LiFe3NiP12 (R-3)
functional: r2SCAN meta-GGA
ΔHf: -0.41 eV/atom

YMgCu (P-62m)
functional: r2SCAN meta-GGA
ΔHf: -0.21 eV/atom

CaBeO2 (I-42d)
functional: r2SCAN meta-GGA
ΔHf: -2.91 eV/atom

Ba2UO2I2F4 (I4/mmm)
functional: r2SCAN meta-GGA
ΔHf: -3.30 eV/atom

Sr5Tl4I2 (I4/mmm)
functional: r2SCAN+rVV10
ΔHf: -0.87 eV/atom

SrCuSn3 (I4mm)
functional: r2SCAN meta-GGA
ΔHf: -0.34 eV/atom

Cs2PdCl4 (P4/mmm)
functional: r2SCAN+rVV10
ΔHf: -1.69 eV/atom

Sr2MgO2F2 (I4/mmm)
functional: r2SCAN meta-GGA
ΔHf: -3.40 eV/atom

CoVSiO5 (Cc)
functional: r2SCAN+U
ΔHf: -2.39 eV/atom

Cs2AgIrCl6 (Fm-3m)
functional: r2SCAN+rVV10
ΔHf: -1.44 eV/atom

Ti2SnB2 (P-6m2)
functional: r2SCAN meta-GGA
ΔHf: -0.81 eV/atom

β-ThCl4
functional: r2SCAN meta-GGA
ΔHf: -2.51 eV/atom
measured: formation enthalpy = -1186.6 kJ/mol (298.15 K)

LaCrO3 (R-3)
functional: DFT (PBE)
ΔHf: -2.54 eV/atom
measured: LaCrO3 (Pnma): formation enthalpy = -1536 kJ/mol, or -3.184 eV/atom (298.15 K, from solid-state cell emf measured at 875-1175 K)

Sr2SBr2 (P-3m1)
functional: optB86b-vdW
ΔHf: -2.20 eV/atom

PbZnSSe (Pmm2)
functional: DFT (PBEsol)
ΔHf: -0.41 eV/atom

CsBe4As3 (P4/mmm)
functional: r2SCAN+rVV10
ΔHf: -0.37 eV/atom

TaNbS (P4/nmm)
functional: vdW-DF-cx
ΔHf: -0.74 eV/atom

Cs2IrTlH6 (Fm-3m)
functional: HSE06 hybrid DFT
ΔHf: -0.26 eV/atom

Li2AlZn (Pmma), 2/2 superlattice
functional: DFT (PBEsol)
ΔHf: -0.22 eV/atom

K4PN3 (R3)
functional: r2SCAN+rVV10
ΔHf: -0.42 eV/atom

Ti3CdB4 (P-6m2)
functional: r2SCAN meta-GGA
ΔHf: -0.84 eV/atom

Cu2HgS2 (C2), spin-restricted
functional: r2SCAN meta-GGA
ΔHf: -0.20 eV/atom

Mn2AlNbS6 (R3)
functional: DFT (PBE)
ΔHf: -0.77 eV/atom

KPrO2 (R-3m)
functional: HSE06 hybrid DFT
ΔHf: -2.61 eV/atom